First-principles data

We ran r2SCAN on monoclinic RbTaO3 and found that its mean Bader basin volume (Rb) is 26.4 Å³, its mean Bader basin volume (Ta) is 9.3 Å³ and its mean Bader basin volume (O) is 15.6 Å³. When Cd3HgZn2S6 (P3m1) is calculated with optB88-vdW, the hole mass (harmonic mean over directions) is 0.325 m_e. We ran SOGGA11 on a neutral Zn-site vacancy (site 1 of 2) in monoclinic Zn2SnAs3 (Cc) (36 atoms per supercell, pure elements as reference) (remark: doubtful: it includes the strain energy of another functional's geometry) and found that its defect formation energy is 0.64 eV. When the (010) orthorhombic ordered K0.5Li0.5CuCl2 surface (I222) (11.0 Å thick film) is calculated with HISS, the surface electron affinity is 2.49 eV. When Fe(SeO3)2 (P21/c) is calculated with r2SCAN+U, the effective density of valence states at 300 K is 5.7e+19 per cm³, the distance to the next valence band of its spin is 0.27 eV and the distance to the valence top of the other spin is 0.47 eV. When tetragonal CsRb2CrO4 (I-42m) is calculated with r2SCAN+U, the theoretical least direct gap is 0.80 eV. We ran r2SCAN on tetragonal V2CrGa (P4/mmm) and found that its net moment is 0.00 μB/atom. We ran HSE06 on monoclinic ordered Cs0.5K0.5InO (Cm) (shear strain of +3.6% between the [001] and [010] directions) (remark: without LO-TO splitting) and found that its top optical phonon is 397 cm-1. We ran r2SCAN+rVV10 on tetragonal BaSc2As2 (I4/mmm) and found that its energy of formation is -1.28 eV/atom. When WFeB (Pnma) is measured, the ordered moment is 0.8 μB (for Fe, 8 K, neutron powder diffraction). When orthorhombic WFeB (Pnma) is calculated with r2SCAN, the largest atomic moment is 2.00 μB, the magnetisation is 0.00 T, the size of the spin polarisation at Fermi level is 0.00 % and the lead of parallel spins over the best other order is -65 meV per magnetic atom. When tetragonal AgCuAl2S4 (I-42m) is calculated with r2SCAN+rVV10, the theoretical band gap is 1.82 eV. We ran r2SCAN shifted to the HSE06 gap on orthorhombic KNa2ZnF5 (Immm) and found that its refractive index at 589 nm (along a) is 1.40, its refractive index at 589 nm (along b) is 1.39 and its refractive index at 589 nm (along c) is 1.40.